DFT results

Calculations on the zinc mercury telluride ZnHgTe2 (P-4m2) with PBEsol yield a bulk modulus of 46 GPa.

With r2SCAN, we obtain for the barium silver arsenide BaAgAs (P6_3/mmc) a density of 6.36 g cm⁻³, an E_compound − E_competing phases of -79 meV/atom and a cohesive energy of the solid of 3.54 eV per atom.

With PBEsol, we obtain for AgCNi3 (Pm-3m) (constrained to the MgCNi3 lattice) a mean nearest-neighbour distance of 2.043 angstrom and an average distance from the Ag site to its 12 nearest neighbors of 2.668 angstrom.

With r2SCAN+SOC, we obtain for the titanium tantalum niobium carbide TiTa2NbC4 (I-4m2) (remark: doubtful: it includes the strain energy of another functional's geometry) a ΔE_f of -0.8 eV per atom.

With PBEsol, we obtain for the titanium silicide TiSi2 (I4/mcm) a mean atomic volume of 16 Å^3/atom. In experiments on TiSi2 (Fddd), the volume is 14.14 Å³/atom (diffraction).

With r2SCAN+rVV10, we obtain for In3Te4I (Cm) a magnetic moment per atom of 0.0 μ_B/atom.

Calculations on the strontium gallium tin hydride SrGaSnH (P3m1) with r2SCAN (remark: without LO-TO splitting) yield a highest phonon wavenumber at q = 0 (without LO–TO splitting) of 1252 cm-1.

Calculations on the rubidium lead bromide RbPbBr3 (Pnma) with r2SCAN+rVV10 yield a density of 5.11 g cm⁻³, an E_compound − E_competing phases of 2 meV/atom and a cohesive energy of the solid of 3.13 eV per atom.